First-principles data

omega-phase Ti / LDA / density of states within about 0.2 eV of the Fermi level 0.961 states/eV per atom / mean Fermi velocity 2.457 10⁵ m/s / energy relative to the hcp structure -22.28 meV/atom
hexagonal close-packed La / optB88-vdW (remark: doubtful) / density of states within about 0.2 eV of the Fermi level 1.909 states/eV per atom
vanadium zirconium titanium nitride (VZrTi$_{2}$N$_{4}$) [No. 123] / TPSS / density of states within about 0.2 eV of the Fermi level 0.514 states/eV per atom
rock salt TaC [No. 225] / r²SCAN / density of states within about 0.2 eV of the Fermi level 0.302 states/eV per atom / mean Fermi velocity 10.01 10⁵ m/s / Drude plasma energy (mean over directions) 8.469 eV / resistivity times mean free path, ρλ (mean over directions) 6.932 10⁻¹⁶ Ω m² [lab value: plasma energy = 7.9 eV (fit to optical phase data)]
La-Zn compound LaZn [No. 221] / LDA (VWN) / density of states within about 0.2 eV of the Fermi level 1.011 states/eV per atom / mean Fermi velocity 4.424 10⁵ m/s
ZrNbCN [P3m1] / GGA-PBEsol / density of states within about 0.2 eV of the Fermi level 0.202 states/eV per atom / mean Fermi velocity 4.908 10⁵ m/s / shear modulus (Hill average) 160.2 GPa / Young's modulus (Hill average) 404.5 GPa / elastic constant C11 526.8 GPa / elastic constant C12 166.2 GPa
L12 Pt$_{3}$Al, +1.6% biaxial strain in the (001) plane, other dimensions held / r2SCAN+rVV10 / density of states within about 0.2 eV of the Fermi level 0.683 states/eV per atom / mean Fermi velocity 3.868 10⁵ m/s
Pt$_{3}$Se$_{4}$Te$_{2}$, ultrathin sheet / optB88-vdW (remark: doubtful) / density of states within about 0.2 eV of the Fermi level 0.242 states/eV per atom
calcium copper oxide (Ca$_{2}$CuO$_{3}$) [No. 71] / revPBE / density of states within about 0.2 eV of the Fermi level 0.116 states/eV per atom
cobalt molybdenum silicide (CoMoSi$_{4}$) [No. 123] / GGA-PBE / density of states within about 0.2 eV of the Fermi level 0.237 states/eV per atom
titanium molybdenum silicide (TiMoSi) [No. 156] / GGA-PBEsol / density of states within about 0.2 eV of the Fermi level 0.629 states/eV per atom / mean Fermi velocity 3.137 10⁵ m/s / elastic constant C11 192.8 GPa / elastic constant C12 125.6 GPa / elastic constant C13 149.8 GPa / elastic constant C33 226.4 GPa
Ni-Cu-Sn compound Ni$_{2}$CuSn [No. 160], +2% biaxial strain in the (0001) plane / GGA-PBE / density of states within about 0.2 eV of the Fermi level 0.533 states/eV per atom
face-centered cubic Au, +3% biaxial strain in the (110) plane, other dimensions held / r²SCAN / density of states within about 0.2 eV of the Fermi level 0.279 states/eV per atom / mean Fermi velocity 14.06 10⁵ m/s / Drude plasma energy (mean over directions) 8.898 eV / resistivity times mean free path, ρλ (mean over directions) 8.839 10⁻¹⁶ Ω m² / mean in-plane stress, positive in tension 7.705 GPa [lab value: unstrained Au (Fm-3m): plasma energy = 9.03 eV (Drude fit by eye to infrared optical constants)]
Heusler ScNi2Sn [Fm-3m] / LDA / density of states within about 0.2 eV of the Fermi level 0.617 states/eV per atom / mean Fermi velocity 3.808 10⁵ m/s / shear modulus (Hill average) 60.59 GPa / Young's modulus (Hill average) 161.2 GPa / elastic constant C11 207.1 GPa / elastic constant C12 133.4 GPa
YNi$_{2}$B$_{2}$C [No. 139], -1% biaxial strain in the (001) plane / GGA-PBE / density of states within about 0.2 eV of the Fermi level 0.503 states/eV per atom / energy relative to the unstrained cell 2.002 meV/atom / mean in-plane stress, positive in tension -2.915 GPa
B2 HfRu [No. 221] / GGA-PBE / density of states within about 0.2 eV of the Fermi level 0.235 states/eV per atom / mean Fermi velocity 6.814 10⁵ m/s
ReSTe [No. 186] / vdW-DF2 (remark: doubtful: it relaxed to a cell whose proportions differ from the given one's by over 8%) / density of states within about 0.2 eV of the Fermi level 1.140 states/eV per atom
niobium tantalum carbide (NbTaC$_{2}$) [No. 166] / GGA-PBEsol / density of states within about 0.2 eV of the Fermi level 0.342 states/eV per atom / mean Fermi velocity 7.483 10⁵ m/s
Ti-Mo compound TiMo$_{3}$ [No. 65] / GGA-PBEsol / density of states within about 0.2 eV of the Fermi level 0.873 states/eV per atom / mean Fermi velocity 4.550 10⁵ m/s / shear modulus (Hill average) 93.54 GPa / Young's modulus (Hill average) 247.2 GPa / Drude plasma energy (mean over directions) 6.657 eV / resistivity times mean free path, ρλ (mean over directions) 6.759 10⁻¹⁶ Ω m²
beta-CoAl / GGA-PBE / density of states within about 0.2 eV of the Fermi level 0.447 states/eV per atom / mean Fermi velocity 3.082 10⁵ m/s / Drude plasma energy (mean over directions) 3.936 eV / resistivity times mean free path, ρλ (mean over directions) 17.32 10⁻¹⁶ Ω m²
CaF2-type CoSi$_{2}$ / GGA-PBE / density of states within about 0.2 eV of the Fermi level 0.339 states/eV per atom / mean Fermi velocity 7.492 10⁵ m/s
face-centered cubic Pt / GGA-PBEsol / density of states within about 0.2 eV of the Fermi level 1.797 states/eV per atom / mean Fermi velocity 4.336 10⁵ m/s / Drude plasma energy (mean over directions) 8.882 eV / resistivity times mean free path, ρλ (mean over directions) 3.454 10⁻¹⁶ Ω m² [lab value: plasma energy = 5.15 eV (fcc, optical)]
Ru-Ir-Ag-Mo compound RuIrAgMo [No. 156] / r²SCAN / density of states within about 0.2 eV of the Fermi level 0.716 states/eV per atom / mean Fermi velocity 4.979 10⁵ m/s / Drude plasma energy (mean over directions) 6.184 eV / Drude plasma energy (in the basal plane) 6.924 eV / Drude plasma energy (along c) 4.339 eV / resistivity times mean free path, ρλ (mean over directions) 7.803 10⁻¹⁶ Ω m²
hexagonal WC [P-6m2] / GGA-PBEsol / density of states within about 0.2 eV of the Fermi level 0.145 states/eV per atom / shear modulus (Hill average) 295.3 GPa / Young's modulus (Hill average) 714.4 GPa / elastic constant C11 736.1 GPa / elastic constant C12 244.7 GPa / elastic constant C13 190.0 GPa [lab value: shear modulus = 262 GPa (298 K), Young's modulus = 720 GPa (hexagonal), C11 = 720 GPa (single crystal, ultrasonic pulse-echo), C12 = 254 GPa (single crystal, ultrasonic pulse-echo), C13 = 267 GPa (single crystal)]
platinum copper oxide (PtCuO$_{2}$) [No. 53], (110) surface plane, 9.9 Å film / GGA-PBEsol / density of states within about 0.2 eV of the Fermi level 0.624 states/eV per atom
Pt-Al compound PtAl$_{2}$ [No. 140], (100) surface plane, 12.2 Å film / GGA-PBE / density of states within about 0.2 eV of the Fermi level 0.417 states/eV per atom
lithium gold germanide (Li$_{2}$AuGe) [No. 216] / GGA-PBEsol / density of states within about 0.2 eV of the Fermi level 0.255 states/eV per atom / mean Fermi velocity 9.859 10⁵ m/s / shear modulus (Hill average) 35.79 GPa / Young's modulus (Hill average) 92.12 GPa / elastic constant C11 90.26 GPa / elastic constant C12 62.85 GPa
hafnium tantalum aluminum carbide (HfTa$_{3}$Al$_{2}$C$_{2}$) [No. 156] / r²SCAN / density of states within about 0.2 eV of the Fermi level 0.305 states/eV per atom / shear modulus (Hill average) 130.9 GPa / Young's modulus (Hill average) 320.1 GPa / elastic constant C11 355.8 GPa / elastic constant C12 110.9 GPa / elastic constant C13 116.7 GPa
titanium molybdenum silicide (TiMoSi$_{2}$) [No. 11] / GGA-PBEsol / density of states within about 0.2 eV of the Fermi level 0.551 states/eV per atom
delafossite PtCoO$_{2}$, +3% biaxial strain in the (0001) plane / PBE+U (remark: doubtful) / density of states within about 0.2 eV of the Fermi level 0.121 states/eV per atom
Cu-Mg-Pd-Sn compound CuMgPdSn [No. 216] / LDA / density of states within about 0.2 eV of the Fermi level 0.240 states/eV per atom / mean Fermi velocity 11.24 10⁵ m/s / shear modulus (Hill average) 31.72 GPa / Young's modulus (Hill average) 87.55 GPa / elastic constant C11 134.4 GPa / elastic constant C12 115.0 GPa
WSiC$_{2}$ [No. 160], +2.25% uniaxial strain along [0001] / r²SCAN / density of states within about 0.2 eV of the Fermi level 0.393 states/eV per atom / mean Fermi velocity 3.426 10⁵ m/s